DFT results

Na4CdAs2 [R-3m], +2.4% biaxial strain in the (0001) plane, other dimensions held by hybrid DFT (HSE06) -> calculated smallest direct gap 1.153 eV, hole mass (harmonic mean over directions) 0.639 m_e, energy relative to the unstrained cell 5.519 meV/atom, mean in-plane stress, positive in tension 1.183 GPa
Na2 O7 Te2 [Imma], 300 K by DFT (r2SCAN) -> lattice thermal conductivity (a) 2.7 W/(m K), lattice thermal conductivity (b) 3.3 W/(m K), lattice thermal conductivity (c) 2.5 W/(m K)
Au1 Cu1 O2 [R-3m] by DFT (r2SCAN) -> volume 14.2 Å³/atom
LaZr2N3 [P-3m1] by DFT (r2SCAN) -> net moment 0.00 μB/atom
Al9 Ba1 Pt2 [I4<sub>1</sub>/amd] by DFT (r2SCAN) -> field gradient Vzz (Ba) -1.56 ×10²¹ V/m², field gradient's asymmetry (Ba) 0.00, quadrupole coupling size (Ba) 8.90 MHz, highest NQR line (Ba) 4.45 MHz
HfScAl [P63/mmc] by DFT (PBEsol) -> energy of formation -0.23 eV/atom
SrCaSe2 [P4/nmm], Sr on Ca's site, in the growth that favours it most by r²SCAN+rVV10 with HSE06 band edges -> formation energy with Fermi level in mid gap -0.03 eV
Hf3 V1 Zn8 [R3m] by DFT (r2SCAN) -> plasma frequency 2.56 eV, rms Fermi velocity 3.54 ×10⁵ m/s, resistivity times mean free path 29.0 ×10⁻¹⁶ Ω m², lowest plasma frequency 2.23 eV, highest plasma frequency 2.71 eV, resistivity times mean free path along best axis 25.5 ×10⁻¹⁶ Ω m²
Hf1 O2 [Pca2<sub>1</sub>], Zr at the Hf position by r²SCAN with HSE06 band edges (remark: further charges may be stable) -> emission width at 300 K (hole capture at charge -4) 0.55 eV
Er1 Pd1 Tl1 [P-62m] by DFT (r2SCAN) -> field gradient Vzz (Tl) -20.5 ×10²¹ V/m², field gradient's asymmetry (Tl) 0.58
Ba2MnUTe5 [Cmc21] by r²SCAN+rVV10 -> energy above hull 9 meV/atom, cohesive energy 4.35 eV/atom, density 6.24 g/cm³, formation energy with spin-orbit coupling -1.411 eV/atom
Al2 Ga1 Li3 O6 [Cm] by DFT (r2SCAN) -> energy of formation -2.46 eV/atom
Gd2 O4 Sr1 [Pnma] by DFT (r2SCAN) -> highest mode slope 3.8 cm-1/GPa, highest mode Gruneisen parameter 0.64, least Gruneisen parameter of modes from 50 cm-1 -0.7, bulk modulus 101 GPa
half-Heusler TiNiSn [F-43m] by DFT (PBEsol) (remark: without LO-TO splitting) -> top optical phonon 254 cm-1; vs measured: highest zone-centre phonon 255 cm⁻¹ (Raman spectroscopy)
4H-SiC, vacancy-vacancy pair (V<sub>Si</sub>–V<sub>Si</sub>) by hybrid DFT (HSE06) (remark: v_Si–v_Si(-1) can rearrange into a lower defect; the host may rearrange around v_Si–v_Si(-1); another spin is within 0.1 eV) -> net spin moment (charge -1) 3 μB
NiAs-type AlAs, biaxial ε<sub>∥</sub> = +1.2%, (0001) plane by PET-MAD-S 1.6 (machine-learned potential) -> lowest optical phonon at the zone centre (negative if imaginary) 155.7 cm⁻¹
Al2 C1 Te1 [I-42d] by HSE06 with spin–orbit coupling -> undoped Seebeck coefficient (a, 900 K) -440 μV/K, undoped Seebeck coefficient (c, 900 K) -126 μV/K
BaAl2Se2Te2 [Cccm] by DFT (r2SCAN) -> hole mass (harmonic mean over directions) 0.690 m_e
Ho1 K2 O8 P2 Rb1 [P-3m1] by DFT (r2SCAN) -> energy of formation -2.83 eV/atom
Ga1 Ru1 Sc1 [Cmcm] by DFT (PBEsol) -> density of states within about 0.2 eV of the Fermi level 0.358 states/eV per atom, shear modulus (Hill average) 54.66 GPa, Young's modulus (Hill average) 138.2 GPa, Drude plasma energy (mean over directions) 2.187 eV, resistivity times mean free path, ρλ (mean over directions) 38.75 10⁻¹⁶ Ω m², Poisson's ratio (Hill average) 0.264
Cu4 La1 Sr1 [Pmmm] by DFT (r2SCAN) -> width of hyperbolic range 0.00 eV, mean interband ε2 from 800 to 2500 nm 33
SrTaSb2 [R-3m] by MACE-MPA-0 (machine-learned potential) -> volume 28.1 Å³/atom
TbBi2O4I [P4/mmm], at 300 K by DFT (r2SCAN) -> median speed (heat carriers along the best direction) 1.7 km/s, median lifetime (heat carriers along the best direction) 10 ps
H3 Pu1 Rh1 [Pm-3m] by hybrid DFT (HSE06) -> calculated band gap 0.00 eV